TlMoBr5 (space group P-1) was studied in r2SCAN+U+rVV10, where its volume per atom equals 30.2 Å^3/atom.
ordered SnSe0.5S1.5 (space group R-3m) (-2.4% (0001) biaxial strain) was studied in DFT (r2SCAN), where its volume per atom equals 23.6 Å^3/atom.
Within DFT (r2SCAN), Y3Co2Si2 (space group Pbcm) is found to have a volume per atom of 18.9 Å^3/atom.
Within OFR2, orpiment (As2S3) (space group P21/c) is found to have a volume per atom of 23.8 Å^3/atom. Experiment gives it a volume of 23.38 Å³/atom (diffraction).